Computed values

LiAuS (Cmcm)
functional: r2SCAN+rVV10
static permittivity: 10.0

bismuth ferrite (BiFeO3) (Cm)
functional: r2SCAN
largest atomic moment: 3.63 μB
magnetisation: 0.00 T
lead of parallel spins over the best other order: -208.4 meV per magnetic atom
measured: BiFeO3 (R3c): ordered moment 3.8 μB (for Fe, approximate); BiFeO3 (rhombohedral perovskite): saturation magnetisation 0.00616 T (weak ferromagnetism of antiferromagnet, polycrystalline film on glass)

Mg2Mn2Nb2O9 (P-3c1)
functional: r2SCAN
net moment: 0.00 μB/atom

Li2Be2GeO5 (Pna21)
functional: r2SCANh
calculated least direct gap: 6.36 eV
density: 3.56 g/cm³
energy above competing phases: 59 meV/atom

K4Te2(CO3) (P-3m1)
functional: r2SCAN
energy of formation: -1.54 eV/atom

magnesium selenide (MgSe) (P42/mnm)
functional: HSE06
calculated least direct gap: 3.66 eV
measured: MgSe (zinc blende, F-43m): band gap 4.05 eV (300 K)

rock-salt scandium monosulfide (Fm-3m)
functional: LDA
volume: 16.5 Å³/atom
measured: volume 17.23 Å³/atom (diffraction)

LiTiNiGa (F-43m)
functional: r2SCAN+rVV10
lowest optical vibration at Γ: 213 cm⁻¹
highest vibration at Γ, with the longitudinal shift: 485 cm⁻¹